Calculated properties

GGA-PBEsol predicts that Al2Se5 (I4/m, no. 87) has a min. optical phonon freq. at Γ (imag. as negative) of 99.19 cm^-1, an ε_∞ (isotropic average) of 10.25, a directionally averaged long-wavelength refractive index of 3.202 and a birefringence Δn (n_e − n_o) of -0.807.
r2SCAN+U predicts that Br4CuLi2 (C2/m, no. 12) has an average volume per atom of 23.1 Å^3/atom.
r²SCAN predicts that MgCu6Al2 (C2/c) has a nearest-neighbour Cu–Cu distance of 2.45 Å, a minimum Cu–Al interatomic distance of 2.48 Å and a minimum Mg–Cu interatomic distance of 2.61 Å.
r2SCAN+rVV10 gives C4H2O4N2 (P21/c, no. 14) an electron mass 4° off the a-axis of 0.89 m₀, an electron mass parallel to the b-axis of 4.1 m₀ and a m_e* (4° from c*) of 12 m₀.
r2SCAN+rVV10 gives Ba3ScTe8Y3 (R-3m, no. 166) a Te 5s-band center vs. E_F (occupied states) of -11.95 eV, a Te 5p orbital occupancy per atom of 4.9 and a Te 5p-band center vs. E_F (occupied states) of -3.63 eV.
r2SCAN+D3(BJ)-ATM predicts that AlNbRu (Pmma, no. 51) has a DOS within ~0.4 eV of E_F of 0.632 states/eV per atom.
PET-OMAD-S (machine-learned potential) predicts that Hg2Te3Zn (Cc, no. 9) has a compression modulus of 43 GPa.
r2SCAN+rVV10 gives BiInZr (P4/nmm, no. 129) a plasma energy ħω_p of 4.11 eV, a Fermi velocity v_F (rms) of 6.31 ×10⁵ m/s, a ρλ of 18.8 ×10⁻¹⁶ Ω m², a minimum unscreened plasma frequency of 3.39 eV, an ω_p,max of 4.42 eV and a resistivity scaling figure of merit ρλ for the best axis of 16.2 ×10⁻¹⁶ Ω m².
r2SCAN+rVV10 predicts that a film of BaZrO3(110) on BeSe(110) has a work of interfacial separation of 1.50 J/m^2, a minimum distance across the interface d_min of 1.53 Å and an interface dipole potential of -1.96 eV.
r²SCAN gives CaCu5In7 (Imm2, no. 44) a minimum Cu–In interatomic distance of 2.68 Å, a nearest-neighbour Cu–Cu distance of 2.70 Å and a minimum Ca–In interatomic distance of 3.14 Å.
r²SCAN gives MgCu5Ga2 (P4/mmm) a L* of 70, an a* value of 3, a CIELAB b* (+ yellow, − blue) of -13 and a C* value in CIELAB color space of 13.
r²SCAN gives Y2TeSeH2 (P-6m2) a calculated bandgap energy of 2.06 eV.
r²SCAN predicts that TlUVO6 (C2) has a distance to the convex hull of 23 meV/atom, an atomization energy per atom of 5.84 eV/atom, a mass density of 5.88 g/cm³ and a formation energy with SOC of -2.581 eV/atom.
Experiment gives Tm2SiO5 (P21/c) a volume of 12.20 Å³/atom (diffraction). r²SCAN gives A-type thulium monosilicate an average volume per atom of 12.1 Å^3/atom.
r2SCAN+SOC predicts that Cd4STe3 (Cm, no. 8) has a ΔE_f of -0.60 eV/atom.
r²SCAN gives CaGaO4Tl (Cmcm, no. 63) an electric field gradient V_zz at Ga of -2.44 ×10²¹ V/m², an EFG asymmetry parameter η at the Ga site of 0.87, a magnitude of e²qQ/h at the Ga site of 10.1 MHz and a maximum gallium nuclear quadrupole resonance (NQR) frequency of 5.64 MHz.